{"compound": "dicalcium silicate (Ca2SiO4)", "space_group": "P2₁2₁2₁, No. 19", "method": "a learned potential, harmonic, on a structure that the potential relaxed and DFT didn't", "upper-to-lower edge frequency ratio of the lowest phonon band gap (machine-learning potential, 1 if no gap)": 1.04, "zero-point energy from a machine-learned potential [meV/atom]": 76.3, "MLIP vibrational entropy S_vib at 298 K [J/(mol K)]": 132.3, "observed": "Ca2SiO4 (larnite, P21/c): standard entropy 127.6 J/(mol K) (298 K)"}
{"compound": "KC₉", "space_group": "R3̄m, No. 166", "method": "PET-MAD, harmonic (on a structure that the potential relaxed and DFT didn't)", "upper-to-lower edge frequency ratio of the lowest phonon band gap (machine-learning potential, 1 if no gap)": 1, "zero-point energy from a machine-learned potential [meV/atom]": 128.8, "MLIP vibrational entropy S_vib at 298 K [J/(mol K)]": 103, "harmonic phonon heat capacity at 298 K calculated with a machine-learned potential [J/(mol K)]": 119}
{"compound": "3C-silicon carbide (SiC)", "system": "under an applied pressure of 2 GPa", "method": "DFT (PBEsol)", "isotropically averaged linear thermal expansion coefficient (TEC) at 300 K [ppm/K]": 2.181, "mode-averaged Grüneisen parameter at T = 300 K": 0.689, "Cp (300 K) [J/(mol K)]": 26.98, "third-law entropy at 298.15 K [J/(mol K)]": 16.930, "observed": "SiC (cubic, beta, F-43m) at ambient pressure: standard entropy 16.61 J/(mol K) (298.15 K); SiC (phase not stated) at ambient pressure: Grüneisen parameter 0.76 (high-temperature value, thermal expansion); SiC (β, F-43m) at ambient pressure: linear thermal expansion coefficient 4.7 10⁻⁶/K (whisker), heat capacity 27.6 J/(mol K) (298 K, whisker)"}
{"compound": "cobalt arsenide (CoAs)", "space_group": "Pnma, No. 62", "method": "a learned potential, quasi-harmonic to first order, at constant pressure, on a structure that the potential relaxed and DFT didn't", "heat capacity at constant pressure at 300 K by a learned potential [J/(mol K)]": 47.0}
{"compound": "aluminum (Al)", "system": "under an applied pressure of 3 GPa", "method": "PET-OMAD-S (machine-learned potential)", "isotropically averaged linear thermal expansion coefficient (TEC) at 300 K [ppm/K]": 17.00, "mode-averaged Grüneisen parameter at T = 300 K": 1.944, "Cp (300 K) [J/(mol K)]": 23.10, "third-law entropy at 298.15 K [J/(mol K)]": 24.86, "observed": "Al (Fm-3m) at ambient pressure: linear thermal expansion coefficient 23 10⁻⁶/K (sheet), Grüneisen parameter 2.22 (298 K, from compiled expansion); Al (cubic, Fm-3m) at ambient pressure: standard entropy 28 J/(mol K) (298.15 K); Al (fcc, Fm-3m) at ambient pressure: heat capacity 24 J/(mol K) (293 K)"}
{"compound": "WNa₄O₅", "space_group": "I4, No. 79", "method": "PBEsol, harmonic", "ZPE (PBEsol) [meV/atom]": 57.9, "vibrational entropy at 298 K (PBEsol) [J/(mol K)]": 227, "harmonic Cv(298 K) from PBEsol [J/(mol K)]": 202}
{"compound": "GaBNP", "space_group": "P3m1, No. 156", "method": "DFT (PBEsol)", "lowest ω_opt(Γ) (< 0 if imaginary) [cm^-1]": 155.8, "isotropically averaged linear thermal expansion coefficient (TEC) at 300 K [ppm/K]": 3.736, "basal-plane linear expansion coefficient α⊥ at 300 K [ppm/K]": 4.120, "c-axis coefficient of thermal expansion (CTE) at 300 K [ppm/K]": 2.968, "mode-averaged Grüneisen parameter at T = 300 K": 0.797, "Cp (300 K) [J/(mol K)]": 66.20}
{"compound": "KNaIn2Se4", "space_group": "I422", "system": "element: Na", "method": "a learned potential, harmonic, on a structure that the potential relaxed and DFT didn't", "upper-to-lower edge frequency ratio of the lowest phonon band gap (machine-learning potential, 1 if no gap)": 1, "zero-point energy from a machine-learned potential [meV/atom]": 23.1, "MLIP vibrational entropy S_vib at 298 K [J/(mol K)]": 337.6, "sodium phonon band centre from a machine-learned interatomic potential [cm^-1]": 76, "one-dimensional root-mean-square displacement of sodium at 298 K (MLIP) [Å]": 0.327}